First-principles data

Ag12PdAu3Te6Cl2 (R32) by r2SCAN+rVV10 => volume 22.3 Å^3/atom
alpha-Mg3Bi2 (P-3m1) by PBE => volume 28.6 Å^3/atom
RuAs3 (P-1) by r2SCAN => volume 18.3 Å^3/atom
NiPtSi (Pnma) by r2SCAN => volume 13.9 Å^3/atom
Cu2FeSbO6 (P1) by r2SCAN+U => volume 10.6 Å^3/atom
AlSb (F-43m), -2% biaxial strain in the (111) plane by r2SCAN => volume 28.7 Å^3/atom [expt.: unstrained AlSb (F-43m): volume 28.86 Å³/atom (diffraction)]
Sr2ZrPbO6 (P2_1/c) by SevenNet-0 (machine-learned potential) => volume 14.8 Å^3/atom
NpBr4Cl2 (P-1) by r2SCAN+rVV10 => volume 31.8 Å^3/atom
Sc8O6N (Fm-3m) by r2SCAN => volume 11.9 Å^3/atom
Zr6In2C (P4/mmm) by r2SCAN => volume 20.6 Å^3/atom
In3AlAs2Bi2 (P3m1) by PBEsol => volume 31.3 Å^3/atom
Cr23C6 (Fm-3m) by r2SCAN+D4 => volume 10.3 Å^3/atom [expt.: volume 10.41 Å³/atom (diffraction)]
Sr3Hg2Tl (Cmmm) by r2SCAN => volume 32.0 Å^3/atom
Cd4S3 (R-3m) by r2SCAN => volume 21.4 Å^3/atom
Tl3OCl (P63/mmc) by r2SCAN+rVV10 => volume 25.4 Å^3/atom
HfGeO4 (I4_1/amd) by MACE-MPA-0 (machine-learned potential) => volume 11.9 Å^3/atom [expt.: HfGeO4 (I41/a): volume 10.34 Å³/atom (diffraction)]
NaTiW3Si8N16 (P-6m2) by r2SCAN+rVV10 => volume 11.1 Å^3/atom
Ag3SbO4 (P4_122) by r2SCAN => volume 13.9 Å^3/atom
Ba4GaBr3 (P2/c) by r2SCAN+rVV10 => volume 38.2 Å^3/atom
Ba5Pd2Zn5 (C2/m) by r2SCAN => volume 31.5 Å^3/atom
Ta2PtCu3 (R-3m) by r2SCAN+SOC => volume 14.1 Å^3/atom
Rb6Si10O23 (Amm2) by r2SCAN => volume 16.0 Å^3/atom [expt.: volume 15.73 Å³/atom (diffraction)]
alpha-CuInSe2 by r2SCAN => volume 24.6 Å^3/atom [expt.: volume 24.29 Å³/atom (diffraction)]
SrZrAs2O8 (C2/m), at 4 GPa by r2SCAN => volume 13.9 Å^3/atom
Ti6Co4Si3Ge3 (Amm2) by PBEsol => volume 13.7 Å^3/atom
Pt6Se (R-3m) by PBEsol => volume 15.4 Å^3/atom
CrSeS (P6_3mc) by r2SCAN+rVV10 => volume 18.6 Å^3/atom
Zr6RhZn5 (Immm) by r2SCAN => volume 18.2 Å^3/atom
zinc-blende CdS, +1% biaxial strain in the (110) plane by r2SCAN-L => volume 25.8 Å^3/atom [expt.: unstrained CdS (F-43m): volume 24.81 Å³/atom (diffraction)]
Mg2Pd8In (C2/m) by r2SCAN => volume 15.6 Å^3/atom
HfSeTe (P3m1) by HSE06+D3(BJ) => volume 25.9 Å^3/atom
Co3P2 (P-4m2) by r2SCAN => volume 11.2 Å^3/atom